Computed values

Q: What does vdW-DF2 give for Ga2NiSe4 [I-4, no. 82]?
A: The mean density of states in a window of roughly ±0.2 eV centred on E_F is 0.636 states/eV per atom, the near-E_F spin polarization is -74.72 % and the largest local magnetic moment (spin contribution) is 1.119 μ_B.

Task: estimate the r2SCAN+U result for VOF [P21] (at 300 K).
Answer: ω at 50% κ_ph accumulation 101 cm^-1 and ω at 90% κ_ph accumulation 208 cm^-1

Task: estimate the DFT-r2SCAN result for HgKRbO2 [I4mm, no. 107].
Answer: n-type DOS effective mass 3.2 m₀, conduction band effective density of states N_c at 300 K 1.5e+20 cm^-3, energy difference between the first and second conduction bands 1.72 eV, m_h* 3.8 m₀, hole DOS mass m_dh 7.0 m₀ and effective valence band density of states (300 K) 4.6e+20 cm^-3

Q: What does DFT-r2SCAN give for Ni6CoTa2 [C2/m, no. 12]?
A: The Co quadrupolar coupling magnitude is 29.8 MHz and the highest nuclear quadrupole resonance frequency of cobalt is 6.01 MHz.

Task: estimate the DFT-r2SCAN result for Al6CuRu2 [C2/m, no. 12] (at 2.5 GPa).
Answer: unit cell dimension a 8.910 Å, lattice parameter b 3.120 Å, lattice parameter c 9.375 Å, mass per unit volume 5.814 g/cm^3, average nearest-neighbour interatomic distance 2.562 Å and shortest bond length from Ru to its first coordination sphere 2.563 Å

Q: What does DFT-r2SCAN give for NiFeGe4 [I4/mcm, no. 140]?
A: The volume per atom is 14.4 Å³/atom.

Task: estimate the r2SCAN and r2SCAN+rVV10 result for CsCl-type CsBr [Pm-3m, no. 221].
Answer: highest polar longitudinal optical phonon frequency 116 cm^-1
Measurements on it find a zone-centre LO phonon of 112 cm⁻¹ (infrared reflectivity oscillator fit).

Task: estimate the r2SCAN with HSE06 band edges result for a Th_Na center in Th2NaK3O6 [C2/c, no. 15].
Answer: transition level ε(3+/2+) measured from the VBM 4.20 eV, transition level ε(3+/2+) measured down from the CBM 1.07 eV, transition level ε(2+/+) measured from the VBM 4.63 eV, transition level ε(2+/+) measured down from the CBM 0.63 eV, transition level ε(+/0) measured from the VBM 4.75 eV and transition level ε(+/0) measured down from the CBM 0.51 eV

Task: estimate the WC result for B2 RuTi (-1.5% uniaxial strain along [111]).
Answer: volume per atom 14.1 Å³/atom
When unstrained RuTi (Pm-3m) is measured, the volume is 14.42 Å³/atom (diffraction).

Task: estimate the r2SCAN with HSE06's shift result for amorphous As24Se68Te8 (remark: a learned potential made the glass; this method failed a lab check: Tauc gap, between like materials).
Answer: calculated E_Tauc 1.312 eV

Task: estimate the DFT-PBEsol result for a Lu_Ca center in matlockite-type CaHCl (1 in 8) (remark: doubtful: the moment doesn't fit the electron count, so bands are partly filled on this k-mesh).
Answer: total spin moment per cell 0.703 μ_B and largest local magnetic moment (spin contribution) 0.101 μ_B

Task: estimate the DFT-HSE06 result for Cu2Rb3Br2Cl5 [I4/mmm, no. 139].
Answer: calculated smallest direct gap 1.46 eV

Q: What does r2SCAN+rVV10 with HSE06 band edges give for a Br_Te center in RhGeTe3 [R-3, no. 148] (in the growth that favours it most)?
A: The defect formation enthalpy with the Fermi energy at midgap is 1.47 eV.

Q: What does r2SCAN+rVV10 give for Bi2In2Au2Pt [C2/m, no. 12]?
A: The volume per atom is 24.1 Å³/atom.

Task: estimate the DFT-r2SCAN result for Ba2As6O11 [P1, no. 1].
Answer: C45 1.1 GPa, C46 -1.3 GPa and C56 -5.3 GPa

Task: estimate the r2SCAN with spin–orbit coupling result for Sr3P2O2S6 [P-3m1, no. 164].
Answer: spin-orbit-induced spin splitting in the valence band 0.00 meV, valence-band linear Rashba/Dresselhaus spin-splitting coefficient 0.00 eV Å, spin splitting Δ_CB 0.00 meV and k-linear conduction-band spin-splitting coefficient 0.00 eV Å

Task: estimate the DFT-r2SCAN result for Re2Mo2NiS8 [Imm2, no. 44].
Answer: calculated smallest direct gap 0.66 eV and calculated E_g^SOC 0.50 eV

Task: estimate the DFT-r2SCAN result for InPtMg3 [Pmmn, no. 59].
Answer: C11 130 GPa, C12 27.7 GPa, C13 67.7 GPa, C22 92.7 GPa, C23 46.5 GPa and C33 100 GPa

Task: estimate the r2SCAN+rVV10 with HSE06 band edges result for Fm-3m Pt(111) on Pnma ScAlO3(100) (remark: this method failed a lab check: a barrier's change between two metals on one substrate).
Answer: n-type SBH 3.15 eV and p-type SBH 3.38 eV

Q: What does DFT-r2SCAN give for CoMgP [P4/nmm, no. 129]?
A: The D(E_F) is 0.42 per eV per atom.

Task: estimate the DD-r2SCANH result for SmLaO2I2 [Pmma, no. 51] (remark: 4f levels left out).
Answer: calculated band-gap energy 5.67 eV

Task: estimate the DFT-r2SCAN result for GaMn2 [Pnma, no. 62].
Answer: ΔH_f -0.17 eV per atom

Q: What does DFT-r2SCAN give for Zn2CuZr3 [P4/mmm, no. 123]?
A: The modulus of rigidity is 33.2 GPa, the tensile modulus is 91.0 GPa, the Poisson's ratio ν is 0.37, the mass per unit volume is 7.20 g/cm^3, the bulk modulus B is 115 GPa and the universal anisotropy index (5G_V/G_R + K_V/K_R − 6) is 1.6.

Q: What does r2SCAN+U give for manganostibite (Mn7SbO12As)?
A: The magnetic polarization J is 0.23 T.

Task: estimate the DFT-r2SCAN result for Ga2MnS4 [I-42m, no. 121].
Answer: separation of the two highest valence bands in the VBM spin channel 0.01 eV

Q: What does r2SCAN with HSE06 band edges give for a H_i center in ZnCa5O6 [C2/m, no. 12]?
A: The zero-phonon line (ZPL) for hole capture at q = -1 is 3.26 eV, the Franck–Condon shift for hole capture at charge -1 is 1.82 eV, the emission maximum assuming radiative hole capture by a center of charge -1 is 1.44 eV and the FWHM at 300 K of the luminescence from hole capture by a centre of charge -1 is 0.81 eV.

Task: estimate the SCAN result for Mg2SeS [Pnma, no. 62].
Answer: mass per unit volume 2.73 g/cm^3

Q: What does DFT-r2SCAN give for Sn7Si9 [R3m, no. 160] (on the lattice of Ge7Si9)?
A: The average nearest-neighbour interatomic distance is 2.351 Å and the avg. NN distance at the Sn site (4 neighbors) is 2.515 Å.

Task: estimate the rVV10 result for C2H4Bi4 [Cc, no. 9].
Answer: average first-shell bond length around the Bi site 2.577 Å

Task: estimate the DFT-r2SCAN result for Ga6RuLa2 [Fm-3m, no. 225].
Answer: D(E_F) 0.64 per eV per atom

Task: estimate the DFT-r2SCAN result for the magnesium 2p core state in GaRh5Mg2B2 [P4/mbm, no. 127] (reference: magnesium, in space group 194).
Answer: Fermi-level-referenced binding energy (BE) 49.07 eV, core-level binding energy shift -0.43 eV, initial-state contribution to the binding energy shift -1.00 eV and screening correction to the initial-state core-level shift 0.57 eV

Q: What does DFT-PBEsol give for a neutral V_C center (next to 1 Mo and 3 Si) in MoSi7C8 [I-4m2, no. 119] (32-atom cell)?
A: The mean density of states in a window of roughly ±0.4 eV centred on E_F is 0.222 states/eV per atom, the near-E_F spin polarization is 11.80 %, the total spin moment per cell is 1.836 μ_B and the largest local magnetic moment (spin contribution) is 0.647 μ_B.